Computed values

We ran DFT-PBEsol on KF (space group Fm-3m) (-1.5% biaxial strain in the (001) plane) (remark: without LO-TO splitting) and found that its top optical phonon is 207 cm⁻¹. Experimentally, unstrained KF (Fm-3m) has a highest zone-centre phonon of 185.8 cm⁻¹.

When rock-salt SrS (uniaxial strain ∥ [111]: +3.6%) is calculated with DFT-PBEsol, the lattice constant a is 6.011 Å, the density is 3.666 g/cm³, the mean distance to the nearest neighbour is 3.005 Å, the shortest distance from S to its first shell of neighbours is 3.005 Å, the longest distance from S to its first shell of neighbours is 3.005 Å and the mean transverse strain is -0.976 %. Experimentally, unstrained SrS (Fm-3m) has a = 6.02 Å (298 K) and a density of 3.643 g/cm³.